Simulation summary

formula & space group & system & theory & result & measured \\
\hline
AlB2-type ytterbium diboride & - & - & DFT-r2SCAN & formation energy from the elements -0.49 eV/atom & - \\
Zn4TeSe3 & P-43m & - & PET-OMAD-S (machine-learned potential) & aggregate shear-wave velocity V$_S$ 2.212 km s⁻¹; elastic-constant Debye temperature T$_D$ 256.0 K & - \\
MgAl$_2$Te$_4$ & P3m1 & pH: 7 & a Pourbaix diagram & thermodynamic driving force for aqueous decomposition at pH 7 and a potential of 1.23 V 4.63 eV/atom; atomic fraction lost to dissolution or gas evolution at pH 7 and 1.23 V (excluding O and H) 71 %; volume ratio of oxygen-containing solid products to the parent phase at pH 7 and 1.23 V 0.4 & - \\
HT-LCO & - & P = 1.5 GPa & DFT-PBEsol & minimum optical phonon frequency ω$_{min}$ at the Γ point (imaginary modes negative) 251.3 cm⁻¹; average κ$_L$ at 300 K 30.64 W m⁻¹ K⁻¹; lattice thermal conductivity κ$_⊥$ (normal to c) at 300 K 41.88 W m⁻¹ K⁻¹; κ$_{ph}$ ∥ c at 300 K 8.173 W m⁻¹ K⁻¹; Tr(κ$_L$)/3 at 300 K with zero isotopic mass variance 31.18 W m⁻¹ K⁻¹ & LiCoO2 (R-3m) at ambient pressure: thermal conductivity = 4 W/(m K) (polycrystal, 280 K, steady-state) \\